First-principles data

| crystal | symmetry | system | theory | remark | ω_max(Γ) [cm-1] | measured |
|---|---|---|---|---|---|---|
| akimotoite (magnesium metasilicate) | - | under +4.5% shear between [112̄0] and [0001] | r²SCAN | without LO-TO splitting | 822 | unstrained MgSiO3 (R-3): highest zone-centre phonon = 802 cm⁻¹ (powder, 293 K, Raman spectroscopy) |
| Ag₃CrO₄Cl | P4/nmm, #129 | - | r²SCAN | has imaginary modes; without LO-TO splitting | 869 | - |